{"compound": "LiZr2PTe2", "space_group": "R-3m", "method": "isotropic Eliashberg theory in PBEsol", "superconducting temperature by isotropic Eliashberg theory [K]": 0.0}
{"compound": "Zr3Ta5V16", "space_group": "P3m1", "system": "spin polarisation off", "method": "r2SCAN meta-GGA", "shear modulus [GPa]": 30.4, "Young's modulus [GPa]": 86.4}
{"compound": "UIr2B2C", "space_group": "I4/mmm", "method": "GGA-PBE", "volume [Å³ per atom]": 12.5}
{"compound": "GeSb2S2Te2", "space_group": "R3m", "system": "two-dimensional (2D) nanosheet, 1L nanosheet", "method": "rSCAN", "calculated smallest direct gap [eV]": 0.319}
{"compound": "rutile ZnF2", "space_group": "P42/mnm", "system": "+1% biaxial strain in the (001) plane", "method": "PET-OMAD-S (machine-learned potential)", "volume [Å³ per atom]": 11.8, "experiment": "unstrained ZnF2 (P42/mnm): volume = 11.56 Å³/atom (293 K, diffraction)"}
{"compound": "InSn2Cl5", "space_group": "I4/mcm", "method": "r2SCAN+rVV10", "volume [Å³ per atom]": 27.0}
{"compound": "SrO2", "space_group": "I4/mmm", "method": "r2SCAN+rVV10", "energy above competing phases [meV/atom]": -113}
{"compound": "YCuGeH", "space_group": "P-3m1", "method": "r2SCAN meta-GGA", "density [g/cm³]": 6.37, "cohesive energy [eV/atom]": 4.17, "states at Fermi level [per eV per atom]": 0.28}